[r2SCAN+rVV10] In3Se4 [R-3m]: average volume per atom = 25.2 Å3/atom
[DFT-r2SCAN] Ti5VPd4 [P4/mmm]: reflectance trough wavelength = 450 nm, reflectance at the dip minimum = 46 %
[r2SCAN+U] Ca2FeMoO6(001) [P2_1/c], 2 O termination above FeMo and, on the other side, Ca2O2 termination above 2 O: surface energy averaged over both terminations = 1.19 J/m^2, height of occupied surface states above the valence-band maximum (VBM) = 0.18 eV, tensile surface stress averaged over both faces and all in-plane directions = 1.0 N/m
[r2SCAN with HSE06's shift] amorphous In26.7Ge6.6Al5.4O61.3 (remark: a learned potential made the glass): refractive index at a wavelength of 633 nm = 1.998
[EAM (force field)] Co2Ni3Pt3Al4 [Pc], 2 + 2 superlattice (remark: doubtful: it relaxed to a cell whose proportions differ from the given one's by over 8%): average volume per atom = 13.4 Å3/atom
[DFT-HSE06] K3GdBr3Cl3 [P2_1]: calculated bandgap energy = 5.86 eV
[DFT-r2SCAN] BaMg2V2O8 [R-3]: VB1–VB2 splitting = 0.00 eV
[DFT-PBEsol] CsKLi2Cl4 [Cmmm]: one-third of the trace of the high-frequency dielectric tensor = 2.609, n_avg (long-wavelength limit, mean over directions) = 1.615
[DFT-r2SCAN] ScHfCu4 [P4/mmm]: D(EF) with spin-orbit interaction = 0.31 per eV per atom, E_coh with spin-orbit coupling = 4.47 eV/atom
[HISS] Sc3Ru2Co [P4/mmm]: electronic density of states near the Fermi level (within about 0.4 eV) = 0.372 states/eV per atom
[DFT-r2SCAN] palladium thiophosphate [P-3m1]: temperature derivative of the conduction band minimum energy at room temperature without thermal expansion = -0.25 meV/K, fixed-lattice zero-point renormalisation of the conduction band edge = -50 meV, CBM renormalization at room temperature without thermal expansion = -99 meV
[SevenNet-l3i5 (machine-learned potential)] MgZn4Se2Te3 [I-4m2], +2.4% uniaxial deformation along [001]: E_strain = 1.497 meV/atom, uniaxial stress (tension positive) = 0.752 GPa
[r2SCAN+U+rVV10] MnMo2F12 [P-1]: TN = 8.0 K, TMF = 15 K, Weiss temperature θW = -3.3 K, magnon energy bandwidth = 6.1 meV, highest magnon speed = 0.98 km s⁻¹, minimum spin-wave velocity = 0.42 km s⁻¹
[GW (G0W0 from PBE)] ScAuO2 [P6_3/mmc]: calculated bandgap energy = 2.84 eV
[r2SCAN+rVV10] TiV2Te6 [P-1]: elastic modulus c45 = -3.5 GPa, elastic modulus c46 = -1.5 GPa, elastic modulus c56 = 0.8 GPa
[DFT-r2SCAN] SrCaPd2 [Fm-3m]: nearest-neighbour Ca–Pd distance = 3.13 angstrom, nearest-neighbour Sr–Pd distance = 3.13 angstrom
[r2SCAN shifted to the HSE06 gap] Tl2Sn(PO4)2 [P-3]: n(E ⊥ c) at 589 nm = 1.84, refractive index at 589 nm for light polarized along c = 1.83
[DFT-PBEsol] ErIrGe3 [I4mm]: ΔEf = -0.63 eV/atom
[DFT-r2SCAN] LaHf2Ir2 [I4/mmm]: worst-axis resistivity scaling figure of merit ρ0 × λ = 19.6 ×10⁻¹⁶ Ω m²
[DFT-PBEsol] Nb8Re [I4/mmm]: average volume per atom = 17.1 Å3/atom
[DFT-r2SCAN] VCr2Si [P42/mmc]: plasma frequency = 3.95 eV, r.m.s. Fermi speed = 3.36 ×10⁵ m/s, resistivity–mean free path product (ρλ) = 11.0 ×10⁻¹⁶ Ω m², minimum plasma frequency = 3.51 eV, maximum plasma energy ħω_p = 4.15 eV, resistivity × MFP along the best axis = 10.2 ×10⁻¹⁶ Ω m²
[DFT-r2SCAN] Am4Pd3Cu [Pmm2]: average QTAIM atomic volume of Am = 24.1 Å^3, average QTAIM atomic volume of Pd = 24.4 Å^3, average QTAIM atomic volume of Cu = 20.4 Å^3
[CCSD(T) embedded in RPA+] aluminum arsenide, diffusion of interstitial Cl, zinc-blende, q = +1 (remark: not checked against measurements): 3D migration barrier = 1.23 eV
[DFT-r2SCAN] MnRu2Ir5 [I4/mmm]: interband part of Im ε(ω) at a photon energy of 0.5 eV = 214, interband part of Im ε(ω) at a photon energy of 0.75 eV = 135, interband part of Im ε(ω) at a photon energy of 1 eV = 93, interband part of Im ε(ω) at a photon energy of 1.25 eV = 65, interband part of Im ε(ω) at a photon energy of 1.5 eV = 51, interband part of Im ε(ω) at a photon energy of 2 eV = 42
[DFT-HSE06] Sc4IrAu2Zn [R-3m]: ΔEf = -0.82 eV/atom
[DFT-r2SCAN] Na2CuPd2O6 [C2/m]: effective mass of electrons = 1.80 mₑ
[DFT-r2SCAN] 7M-calcium pyrotantalate: average volume per atom = 12.9 Å3/atom; vs experiment: Ca2Ta2O7 (Fd-3m): volume 12.67 Å³/atom (diffraction)
[PBEsol on HSE06 bands] chalcopyrite silver aluminium selenide, electron transport: maximum phonon energy = 48 meV
[r2SCAN+U+rVV10] Mn5O8 [C2/m]: average volume per atom = 10.4 Å3/atom; vs experiment: volume 10.42 Å³/atom (diffraction)
[r2SCAN+rVV10] Cd2ZnSe3 [Cc]: bulk modulus B = 58 GPa
[DFT-r2SCAN] Mg2Ir2Si3 [C2/m]: Re εr at 633 nm wavelength = -0.45, imaginary part of the relative permittivity at 633 nm = 12
[DFT-r2SCAN] Bi4Ru6O19 [P1] (remark: has imaginary modes; without LO-TO splitting): top zone-centre optical mode = 738 1/cm